Simulation summary

Q: What does r²SCAN give for antiperovskite AlGd₃C?
A: The bulk modulus is 75 GPa.

Task: estimate the r2SCAN+DMFT at 600 K with a fixed double counting, paramagnetic result for AlFe₃C (space group R3̄m) (double counting: fixed, kelvin: 600).
Answer: gap in the paramagnetic DMFT spectral function 0.0 eV

Q: What does r²SCAN give for a-ZrO₂ covered by Hf₃In (remark: a learned potential made the glass; this method failed a lab check: effective work function on HfO₂)?
A: The Φm,eff is 3.641 eV.

Q: What does r²SCAN give for Cd₂SO₆H₂ (space group P2₁/c)?
A: The mean Bader basin volume V_Bader of Cd is 15.2 Å3, the mean Bader basin volume V_Bader of H is 2.2 Å3, the mean Bader basin volume V_Bader of S is 3.5 Å3 and the mean Bader basin volume V_Bader of O is 15.3 Å3.

Q: What does r²SCAN give for CoLa₄Si₅O₁₈ (space group Pm) (remark: the magnetic order is undecided)?
A: The magnetic moment is 0.18 μB per atom.

Q: What does r²SCAN give for Bi₂Zr₄AsP (space group P3̄m1)?
A: The number of electrons in occupied 4d states per Zr atom is 3.1, the normalized first moment of the occupied Zr 4d projected density of states about EF is -2.54 eV, the number of electrons in occupied 6s states per Bi atom is 1.6, the normalized first moment of the occupied Bi 6s projected density of states about EF is -11.14 eV, the number of electrons in occupied 6p states per Bi atom is 3.6 and the normalized first moment of the occupied Bi 6p projected density of states about EF is -2.73 eV.

Q: What does r²SCAN give for a neutral Va_Te center (site 5 of 5) in Zn₄Cd₂SeTe₅ (space group P1) (supercell of 24 atoms)?
A: The mean radial displacement of the defect's first coordination shell (positive outward) is -0.086 Å and the max. displacement of host atoms is 1.041 Å.

Task: estimate the r²SCAN result for PuBrF (space group P4/nmm) (remark: One compound that might be among its lowest competing phases, Pu3Br7 (from Alexandria, space group P6_3mc, with 20 atoms in its primitive cell), went uncalculated, so the energy above the hull may be too low).
Answer: formation energy relative to the convex hull 5 meV/atom

Task: estimate the r²SCAN result for Ge3Te4 (space group Pnma).
Answer: mass density 5.44 g/cm³, formation energy with respect to competing phases 69 meV/atom and E_coh per atom 2.95 eV atom⁻¹

Q: What does r²SCAN give for Zn₃Ni₅ (space group Cmmm)?
A: The magnetic moment is 0.14 μB per atom.

Task: estimate the r²SCAN result for Zn₈Cu₂Fe (space group C2/m).
Answer: Fe 3d partial density of states at the Fermi level per eV per Fe atom 0.66, Cu 3d partial density of states at the Fermi level per eV per Cu atom 0.055 and Zn 3d partial density of states at the Fermi level per eV per Zn atom 0.006

Q: What does r²SCAN give for GaTb₃O₆ (space group Cmc2₁)?
A: The B/G is 2.27, the longitudinal sound velocity vL is 5.55 km/s, the shear sound velocity is 2.92 km/s, the mean acoustic wave velocity is 3.27 km/s, the ΘD is 409 K and the glass limit of κ_lat is 1.1 W/m-K.

Q: What does r2SCAN+rVV10 give for KSnBrF2 (space group P21/m)?
A: The principal EFG component Vzz at the Br site is -4.71 ×10²¹ V/m², the η of the EFG at Br is 0.44, the absolute value of the nuclear quadrupole coupling constant of bromine is 35.1 MHz and the highest ν_NQR(Br) is 18.1 MHz.

Q: What does mBJ give for Ca2Cu2Cr2TeS5 (space group Pm)?
A: The magnetic moment is 0.50 μB per atom.

Q: What does r2SCAN + spin-orbit coupling give for Au₂AsP₂ (space group C2/m) (remark: The undoped crystal's own electrons and holes change the coefficient by 10 μV/K or more up to 10²⁰ per cm³ at 300 K, up to 10²⁰ at 600 K and up to 10²⁰ at 900 K, and the second set's often at heavier doping and lower temperature too. Those values, of which some even have their sign reversed, hang on the overlap, and on giving electrons and holes the same relaxation time. r2SCAN can close a real gap. HSE06 gives these bands no gap)?
A: The 300 K thermoelectric power (TEP) without doping is -3 μV/K, the 600 K thermoelectric power (TEP) without doping is 0 μV/K and the 900 K thermoelectric power (TEP) without doping is -3 μV/K.

Task: estimate the r2SCAN+rVV10 result for sulvanite-type TaCu₃Te₄.
Answer: theoretical bandgap energy 1.26 eV

Task: estimate the r²SCAN result for Pt₄Pd₂La₂Si (space group I4/mmm).
Answer: La 5d partial density of states at the Fermi level per eV per La atom 0.31, La 4f partial density of states at the Fermi level per eV per La atom 0.050, Pd 4d partial density of states at the Fermi level per eV per Pd atom 0.19, Pt 5d partial density of states at the Fermi level per eV per Pt atom 0.29 and Si 3p partial density of states at the Fermi level per eV per Si atom 0.37

Task: estimate the r²SCAN result for Al₃Sc₃C (space group Fd3̄m).
Answer: Sc 3d partial density of states at the Fermi level per eV per Sc atom 0.81, Al 3p partial density of states at the Fermi level per eV per Al atom 0.35 and C 2p partial density of states at the Fermi level per eV per C atom 0.19

Q: What does r²SCAN give for Rh₅NiSe₈ (space group F4̄3m)?
A: The avg. Bader charge (Ni) is 0.37 e, the avg. Bader charge (Rh) is 0.28 e and the avg. Bader charge (Se) is -0.22 e.

Q: What does r2SCAN+rVV10 with HSE06 band edges give for F on S's site in GeSiS3 (space group P21/c) (site 4e at 0.05 0.66 0.9) (remark: further charges may be stable)?
A: The ε(+1/-1) − Ev is 1.98 eV and the Ec − ε(+1/-1) is 0.92 eV.

Q: What does r2SCAN+rVV10 give for C₂H₆ClN₅O₄ (space group P1̄)?
A: The number of electrons in occupied 2p states per C atom is 1.9, the occupied C 2p band center relative to the valence band maximum is -7.09 eV, the number of electrons in occupied 1s states per H atom is 0.4, the occupied H 1s band center relative to the valence band maximum is -8.40 eV, the number of electrons in occupied 2p states per O atom is 4.7 and the occupied O 2p band center relative to the valence band maximum is -4.50 eV.

Task: estimate the r²SCAN result for CoYb₃ (space group Pnma).
Answer: mean Bader basin volume V_Bader of Yb 23.9 Å3 and mean Bader basin volume V_Bader of Co 32.0 Å3

Task: estimate the BLYP+D3(BJ) result for LiB₃S₅ (space group P1).
Answer: effective mass of electrons 1.25 m₀

Q: What does r²SCAN give for Ni₃CoMn₄Ge₄ (space group Pm)?
A: The bulk modulus is 117 GPa.

Q: What does r2SCAN+rVV10 give for Sr₄P₂Se (space group Fd3̄m)?
A: The density of states effective mass for electrons is 0.41 m₀, the effective conduction band density of states (300 K) is 6.5e+18 per cm³, the ΔE to next CB is 0.94 eV, the hole effective mass mh* is 4.0 m₀, the density of states effective mass of holes is 13 m₀ and the Nv at 300 K is 1.1e+21 per cm³.

Q: What does HSE give for Na₂KP (space group Pmmn)?
A: The theoretical smallest valence-to-conduction band separation at the same k-point is 0.93 eV and the theoretical Eg^SOC is 0.93 eV.

Q: What does r2SCAN+D3(BJ) give for BiSbSeTe₂ (space group P2/m)?
A: The smallest first-neighbour distance of bismuth is 3.043 Å and the longest center-to-vertex distance in the Bi coordination polyhedron is 3.058 Å.

Task: estimate the HSE result for c-Zr₃N₄ (space group I4̄3d).
Answer: theoretical smallest valence-to-conduction band separation at the same k-point 1.56 eV and theoretical Eg^SOC 1.53 eV
When it is measured, the band gap is 1.6 eV (cubic Th3P4 type, direct; spectroscopy combined with theory, soft X-ray spectroscopy) and the band gap is 1.6 eV (cubic (c-Zr3N4)).

Task: estimate the r²SCAN result for SbAsO₄ (space group P2₁/c).
Answer: ΔE(VB1–VB2) 0.13 eV

Task: estimate the r²SCAN result for a neutral Se vacancy in BiPtSe (space group P213) (Se-rich).
Answer: defect formation energy (no ionic relaxation) 2.12 eV and net magnetic moment change Δμ 0.0 μB

Task: estimate the HSE result for B1 CeP.
Answer: theoretical bandgap energy 0.00 eV

Q: What does r2SCAN with HSE06 band edges give for a Cl_S center in CdSbS₂Cl (space group Pnma) (crystallographic site 4c, frac. coords. [0.24, 0.25, 0.33])?
A: The ε(+1/-1) − Ev is 2.04 eV and the Ec − ε(+1/-1) is 0.37 eV.